Calculated properties

Q: What does DFT (PBEsol) give for YSc₅AlN₇ in No. 160 ([1-100] axis strained uniaxially by -3%) (remark: without LO-TO splitting)?
A: The highest Γ-point phonon frequency is 678 cm-1.

Q: What does PET-OMat-S (machine-learned potential) give for Ti₂InC in No. 160 (remark: without LO-TO splitting)?
A: The highest Γ-point phonon frequency is 630 cm-1.

Q: What does PET-OMAD-S (machine-learned potential) give for Y2S2Se in Immm (+2.25% shear strain between [010] and [100]) (remark: without LO-TO splitting)?
A: The highest Γ-point phonon frequency is 301 cm-1.

Task: estimate the DFT (PBEsol) result for Ti3O in R-3c (remark: without LO-TO splitting).
Answer: highest Γ-point phonon frequency 556 cm-1

Q: What does hybrid DFT (HSE06) give for TiRhAu in No. 15 (lattice fixed to that of TiRhCu) (remark: without LO-TO splitting)?
A: The highest Γ-point phonon frequency is 304 cm-1.

Experimentally, unstrained GaAs (F-43m) has a highest zone-centre phonon of 269.1 cm⁻¹ (polycrystal, 295 K, micro-Raman).
Task: estimate the GFN1-xTB (tight binding) result for SC16 GaAs in No. 205 (+3% uniaxial deformation along [001], cell otherwise fixed) (remark: without LO-TO splitting).
Answer: highest Γ-point phonon frequency 224 cm-1

Task: estimate the PET-OMat-S (machine-learned potential) result for Sr₂In₂PAs in No. 187 (lattice fixed to that of Sr₂Au₂PAs) (remark: without LO-TO splitting).
Answer: highest Γ-point phonon frequency 274 cm-1

Q: What does r2SCAN+U give for V₂O₃ in No. 45 (remark: without LO-TO splitting)?
A: The highest Γ-point phonon frequency is 675 cm-1.

Q: What does DFT (r2SCAN) give for Sc₄In₃N₇ in No. 160 (remark: without LO-TO splitting)?
A: The highest Γ-point phonon frequency is 645 cm-1.

Q: What does DFT (r2SCAN) give for Sc₂In₂S in No. 166 ([11-20] axis strained uniaxially by -1%) (remark: without LO-TO splitting)?
A: The highest Γ-point phonon frequency is 362 cm-1.

Q: What does DFT (PBEsol) give for ordered Cs₀.₇₅Rb₀.₂₅Br in No. 65 ([001] axis strained uniaxially by +2%) (remark: without LO-TO splitting)?
A: The highest Γ-point phonon frequency is 86 cm-1.

Task: estimate the DFT (r2SCAN) result for K₂H₇P₃O₉ in No. 2 (remark: without LO-TO splitting).
Answer: highest Γ-point phonon frequency 3046 cm-1